Computed values

PBE+D3(BJ) gives a sheet of PbSiN2 (space group P3m1) (1 layer) a computed minimum direct band gap of 1.833 eV.

r²SCAN gives TlGeI3 (space group R3m, #160) a computed minimum direct band gap of 1.091 eV.

In the lab, unstrained C (Fd-3m) shows a smallest direct gap of 7.3 eV (ultraviolet reflectance with Kramers-Kronig analysis). GGA-PBE gives C (space group Fd-3m) (+1.6% uniaxial strain along [001], other dimensions held) a computed minimum direct band gap of 5.401 eV.

In the lab, unstrained PbSe (rocksalt, Fm-3m) shows a smallest direct gap of 0.29 eV (300 K, direct). HSE gives rock-salt lead selenide (+1.2% strain applied along the [001] axis) a computed minimum direct band gap of 0.762 eV.

HSE06@PBE predicts that RbO3Cl (space group R3m, #160) (fixed RbO3Br cell) has a computed minimum direct band gap of 6.965 eV.

SCAN gives HgBaO2 (space group R-3m, #166) (under biaxial strain of -1.5% in the (0001) plane, other dimensions fixed) a computed minimum direct band gap of 3.009 eV.

Experiment gives CaSe (Fm-3m) a smallest direct gap of 4.9 eV. GGA-PBEsol gives rock-salt CaSe (space group Fm-3m) a computed minimum direct band gap of 2.844 eV.

optB88-vdW predicts that B2NP (space group P-4m2) (+1.5% uniaxial strain along [001]) has a computed minimum direct band gap of 0.790 eV.

PBE+D3(BJ) gives ordered WS1.5Se0.5 (space group P-3m1, #164) (biaxially strained by +1.2% in the (0001) plane) a computed minimum direct band gap of 1.529 eV.

In experiments on unstrained ZnO (zinc blende, F-43m), the band gap is 3.27 eV. HSE06@PBE gives zinc oxide (space group F-43m, #216) (biaxially strained by +1.5% in the (111) plane) a computed minimum direct band gap of 2.365 eV.

As measured, unstrained SiO2 (P42/mnm) has an optical gap of 8.75 eV (single crystal, 290 K, optical absorption threshold). HSE06@PBE gives stishovite (SiO2) (space group P42/mnm) (-1.2% uniaxial strain along [110]) a computed minimum direct band gap of 7.628 eV.

Experiment gives Mg0.5Zn0.5O (alloy, P63mc) a band gap of 4.5 eV (film). PBEsol+D3(BJ) gives ordered Mg0.5Zn0.5O (space group R3m, #160) (biaxially strained by -2.25% in the (10-10) plane) a computed minimum direct band gap of 1.629 eV.

HSE06@PBE gives AlIn2N3 (space group P-3m1, #164) (shear strain of +1.5% between the [0001] and [11-20] directions) a computed minimum direct band gap of 2.260 eV.

mBJ predicts that InBa2SbO6 (space group Fm-3m, #225) has a computed minimum direct band gap of 2.617 eV.

LDA predicts that KO3Br (space group R3m, #160) has a computed minimum direct band gap of 3.615 eV.

GGA-PBE predicts that InSc2N3 (space group I4/mmm, #139) has a computed minimum direct band gap of 0.551 eV.

GGA-PBE predicts that KPtS6I (space group P312) (+1.5% biaxial strain in the (10-10) plane, other dimensions held) (remark: doubtful: the gap is so narrow that the bands may be crossed or inverted) has a computed minimum direct band gap of 0.182 eV.

HSE gives ordered Ge0.625Si0.375 (space group P3m1, #156) (biaxially strained by +1% in the (0001) plane) a computed minimum direct band gap of 0.780 eV.

PBE0@PBE predicts that NaSbN2 (space group R-3m, #166) has a computed minimum direct band gap of 3.730 eV.

In experiments on BN (hexagonal (layered), P63/mmc), the smallest direct gap is 6.42 eV (film, 300 K, photocurrent excitation spectroscopy). mBJ gives w-boron nitride (space group P6_3mc, #186) a computed minimum direct band gap of 9.672 eV.

Measurements on MgSiN2 (Pna21) find a smallest direct gap of 6.35 eV (film, optical transmittance). HSE06@PBE predicts that magnesium silicon nitride (space group R-3m, #166) has a computed minimum direct band gap of 6.651 eV.

Experimentally, unstrained GaP (F-43m) has a smallest direct gap of 2.77 eV (E0 transition). revTPSS gives gallium phosphide (under biaxial strain of +1.6% in the (001) plane, other dimensions fixed) a computed minimum direct band gap of 1.639 eV.

rev-vdW-DF2 predicts that InB3N4 (space group Imm2, #44) (remark: doubtful: the gap is so narrow that the bands may be crossed or inverted) has a computed minimum direct band gap of 0.536 eV.

As measured, unstrained CaF2 (Fm-3m) has a smallest direct gap of 12.1 eV (far-UV reflectance). GW (G0W0@PBE) gives CaF2 (space group Fm-3m) (+1.5% uniaxial strain along [001]) a computed minimum direct band gap of 10.90 eV.

PBE+D3(BJ) gives the chalcopyrite CaGeN2 (110) surface (5.7 Å thick layer) a computed minimum direct band gap of 1.659 eV.

r²SCAN+rVV10 gives cubic SrZrO3 (space group Pm-3m) a computed minimum direct band gap of 4.186 eV.

Experiment gives unstrained BeTe (F-43m) a smallest direct gap of 4.2 eV. GW (G0W0@PBEsol) predicts that B3 beryllium telluride (+0.5% strain applied along the [111] axis) has a computed minimum direct band gap of 4.532 eV.

In the lab, bulk MgO (Fm-3m) shows a band gap of 7.8 eV. GGA-PBEsol predicts that the magnesium oxide (110) surface (4.5 Å thick layer) has a computed minimum direct band gap of 1.315 eV.

When BPS4 (alloy, Ibam) is measured, the band gap is 3.3 eV (UV-vis-NIR spectroscopy). PBE0 predicts that boron thiophosphate (space group I-4, #82) has a computed minimum direct band gap of 4.037 eV.

AM05 predicts that Al2InAsSb2 (space group I-4m2, #119) has a computed minimum direct band gap of 0.462 eV.

In the lab, unstrained Si (phase not stated) shows a smallest direct gap of 3.4 eV (4.2 K, at Γ point). HSE gives hexagonal diamond Si (space group P63/mmc) (+0.8% uniaxial strain along [11-20]) a computed minimum direct band gap of 1.615 eV.

HSE06@PBE predicts that BaLiAs (space group P-6m2, #187) (P = 1 GPa) has a computed minimum direct band gap of 1.224 eV.